## ScCu2 in I4/mmm
DFT (r2SCAN) results
dω_max/dP: 3.8 cm-1/GPa
Grüneisen parameter of the highest-frequency mode: 1.61
minimum of −∂ln ωi/∂ln V over modes with ωi ≥ 50 cm-1: 1.41
elastic bulk modulus: 112 GPa

## B8 BaO
DFT (r2SCAN) results
dω_max/dP: 6.4 cm-1/GPa
Grüneisen parameter of the highest-frequency mode: 1.10
minimum of −∂ln ωi/∂ln V over modes with ωi ≥ 50 cm-1: 0.99
elastic bulk modulus: 74 GPa
experimental value: BaO (Fm-3m): bulk modulus 72 GPa (powder)